DFT results

- KFr2I3 [P-3m1, trigonal], potassium hopping between interstitial positions, ion charge: 1, path: the easiest: r2SCAN+rVV10 on a learned potential's paths diffusion barrier 0.23 eV
- IrCa2C [P4/mmm, tetragonal]: DFT (r2SCAN) magnetic polarization J 0.047 T, spin polarization at the Fermi level 5 %
- VMgO3 [R-3, rhombohedral]: hybrid DFT (HSE06) V/N 9.9 Å³ per atom; vs measured: VMgO3 (Cmmm): volume 13.88 Å³/atom (diffraction)
- Cu2ZnSnSe3S [P1]: DFT (r2SCAN) mean Cu Bader volume 15.0 Å^3, mean Zn Bader volume 14.4 Å^3, mean Sn Bader volume 21.0 Å^3, mean Se Bader volume 29.1 Å^3, mean S Bader volume 25.3 Å^3
- copper(I) tetrabromoaluminate [P-42c, tetragonal]: hybrid DFT (HSE06) calculated band gap 3.99 eV; vs measured: optical gap 4.39 eV (powder, diffuse reflectance onset)
- ScRu2Al2 [P4/mbm]: DFT (r2SCAN) ħω_p 3.59 eV, RMS Fermi velocity 4.34 ×10⁵ m/s, interconnect figure of merit ρλ 17.9 ×10⁻¹⁶ Ω m², smallest intraband plasma frequency 3.10 eV, largest principal plasma frequency 3.82 eV, ρλ product along the best axis 16.1 ×10⁻¹⁶ Ω m²
- ytterbium hexaboride [Pm-3m, cubic]: r2SCANh calculated band gap 0.00 eV; vs measured: band gap 0.3 eV (approximate, B 2p to Yb 5d)
- In5Ba2P5 [Pnma, orthorhombic], sulfur substitutional on phosphorus, 4c site at fractional coordinates (0.38, 0.25, 0.51), growth optimized for forming this defect: r2SCAN+rVV10 with HSE06 band edges formation energy (E_F = E_g/2) 1.09 eV
- AlAuTi [P63/mmc, hexagonal]: DFT (r2SCAN) formation energy per atom -0.56 eV per atom
- Cu4Pt7 [P-1, triclinic], (010) surface, 13.8 Å thin film: DFT (r2SCAN) E_vac − E_F 5.15 eV
- ordered CdS0.875Se0.125 [P3m1, trigonal]: DFT-PBEsol softest optical mode frequency at q = 0 (negative if unstable) 19.33 1/cm, average lattice thermal conductivity at 300 K 6.886 W/(m K), κ_L perpendicular to c at 300 K 7.631 W/(m K), κ_ph ∥ c at 300 K 5.395 W/(m K), mean κ_lat of the monoisotopic crystal at T = 300 K 7.134 W/(m K)
- Ti11O18 [P1, triclinic]: r2SCAN+U stiffness matrix element C45 1.2 GPa, stiffness matrix element C46 -1.2 GPa, stiffness matrix element C56 -2.2 GPa
- Eu4CmO(BO3)3 [Cm, monoclinic]: DFT (r2SCAN) effective mass of holes in the c direction 40 m_0
- PtAuBi6 [R-3]: r2SCAN+rVV10 energy width ΔE of the hyperbolic window 0.00 eV, mean interband ε″ (800–2500 nm) 76
- Cd2B2SiO7 [P-421m]: SevenNet-0 (machine-learned potential) single-crystal elastic constant C44 36.25 GPa, ν_H 0.323, speed of sound (longitudinal, polycrystalline) 6.712 km s⁻¹, speed of sound (shear waves, polycrystal) 3.431 km s⁻¹, θ_D from elastic constants 525.6 K
- InPdZr6 [I4/mmm, tetragonal]: DFT (r2SCAN) Zr–In nearest-neighbor distance 3.05 Å, Zr–Pd nearest-neighbor distance 3.05 Å, d_NN(Zr–Zr) 3.17 Å
- ZrCo6Si4 [P-6m2]: DFT (r2SCAN) EFG tensor eigenvalue V_zz for Zr -5.49 ×10²¹ V/m², electric field gradient asymmetry η at the zirconium nucleus 0.00, magnitude of e²qQ/h at the Zr site 23.3 MHz, highest Zr NQR frequency 7.00 MHz
- Pnma SrGd2O4(100) on P43212 Y2Ge2O7(100): r2SCAN+rVV10 work of separation (WoS) 1.34 J/m², closest atomic contact across the interface 2.18 Å, interface dipole -2.17 eV
- Ru3CoCa2B4 [P-4m2, tetragonal]: DFT (r2SCAN) shear modulus μ 48.9 GPa, Young's modulus 126 GPa, Poisson's ratio 0.28, density 5.44 g/cm3, bulk modulus −V(∂P/∂V) 91.3 GPa, universal elastic anisotropy index 3.3
- Cm4Rh3Cu [Pmm2]: DFT (r2SCAN) Cu 3d orbital occupancy per atom 9.7, occupied Cu 3d band center relative to the Fermi level -3.46 eV
- In2Cu2Te3S [C2, monoclinic], indium vacancy defect: r2SCAN+rVV10 with HSE06 band edges (-/2-) level relative to the valence band maximum 0.34 eV, (-/2-) level's depth below the conduction band minimum 0.65 eV, (2-/3-) level relative to the valence band maximum 0.65 eV, (2-/3-) level's depth below the conduction band minimum 0.34 eV
- PdRhScSb [F-43m, cubic]: DFT (r2SCAN) stiffness matrix element C11 151 GPa, stiffness matrix element C12 145 GPa, stiffness matrix element C44 54.2 GPa
- SrGe4O9 [C2]: HISS V/N 12.4 Å³ per atom; vs measured: SrGe4O9 (P321): volume 12.60 Å³/atom (293 K, diffraction)
- zinc-blende gallium antimonide, P = 1.5 GPa: PET-OMat-S (machine-learned potential) (remark: without LO-TO splitting) ω_max(Γ) 219 1/cm; vs measured: GaSb (zinc blende, F-43m) at ambient pressure: highest zone-centre phonon 225.6 cm⁻¹ (Raman scattering)
- lithium tantalate [Pnma, orthorhombic], p-type conduction: HSE06+SOC 900 K Seebeck coefficient when doped to 1e+18 carriers per cubic centimeter 832 μV/K, 900 K Seebeck coefficient when doped to 1e+19 carriers per cubic centimeter 634 μV/K, 900 K Seebeck coefficient when doped to 1e+20 carriers per cubic centimeter 436 μV/K, 900 K Seebeck coefficient when doped to 1e+21 carriers per cubic centimeter 239 μV/K
- Al2MgSiN4 [I-42m, tetragonal], magnesium-on-aluminum antisite: r2SCAN with HSE06 band edges (remark: further charges may be stable) PL FWHM (300 K, electron capture, initial charge 0) 0.57 eV
- TiPtZn [Cmcm]: DFT (r2SCAN) DOS(E_F) (with SOC) 0.42 per eV per atom, cohesive energy per atom with spin-orbit coupling (SOC) 4.54 eV per atom
- Zn2Pt2ScSr [P-3m1, trigonal]: DFT (r2SCAN) (remark: metallic, and in good metals electrons carry most of the heat) Pugh's ratio B/G 3.56, longitudinal speed of sound 3.50 km s⁻¹, speed of sound (transverse waves) 1.58 km s⁻¹, average sound velocity 1.78 km s⁻¹, Θ_D 194 K, minimum phonon thermal conductivity 0.49 W/(m K)
- rubidium hydroxide [Cmc21, orthorhombic]: DFT (r2SCAN) Rb rms displacement from equilibrium along a, ⟨u_a²⟩^(1/2), at 298 K 0.142 Å, square root of the b-axis mean-square displacement of Rb at 298 K 0.170 Å, r.m.s. amplitude of thermal vibration of Rb along the c-axis at T = 298 K 0.141 Å, O rms displacement from equilibrium along a, ⟨u_a²⟩^(1/2), at 298 K 0.171 Å, square root of the b-axis mean-square displacement of O at 298 K 0.181 Å, r.m.s. amplitude of thermal vibration of O along the c-axis at T = 298 K 0.149 Å
- TaCu2In [Fm-3m]: PET-OMat-S (machine-learned potential) V/N 15.7 Å³ per atom
- ordered Sn0.5Ge0.5I2 [P2/m, monoclinic]: r2SCAN+rVV10 m_e* along c 0.25 m_0, electron effective mass along the b axis 0.26 m_0, electron effective mass along the a axis 1.5 m_0
- GaAs(110) on Ba3V2O8(01-12): r2SCAN+rVV10 with HSE06 band edges hole barrier from GaAs into Ba3V2O8 3.73 eV, electron barrier from Ba3V2O8 into GaAs -0.302 eV